{"formula": "TiS2 (titanium sulfide)", "sg": "P21/c", "xc": "DFT (r2SCAN)", "cell volume per atom [Å^3/atom]": 17.9, "experiment": "TiS2 (C2/m): volume 39.12 Å³/atom (diffraction)"}
{"formula": "AlBiGaLiMgPb", "sg": "Pm", "xc": "DFT (r2SCAN)", "cell volume per atom [Å^3/atom]": 24.2}
{"formula": "Al4Bi3In2P3", "sg": "P3m1", "xc": "DFT (PBEsol)", "cell volume per atom [Å^3/atom]": 27.4}
{"formula": "Ca3Gd4NaNbO28Ta4Ti3", "sg": "P1", "xc": "DFT (r2SCAN)", "cell volume per atom [Å^3/atom]": 12.5}
{"formula": "O4Se6Si5", "sg": "C2221", "xc": "DFT (r2SCAN)", "cell volume per atom [Å^3/atom]": 28.5}
{"formula": "AsBi3Ga4", "sg": "I-42m", "xc": "vdW-DF3-opt2", "cell volume per atom [Å^3/atom]": 29.9}
{"formula": "intermetallic Sr2Pd2Ag", "sg": "Immm", "xc": "DFT (r2SCAN)", "cell volume per atom [Å^3/atom]": 24.4}
{"formula": "Pd2GaSb (palladium gallium antimonide)", "sg": "P21/c", "xc": "DFT (r2SCAN)", "cell volume per atom [Å^3/atom]": 17.9}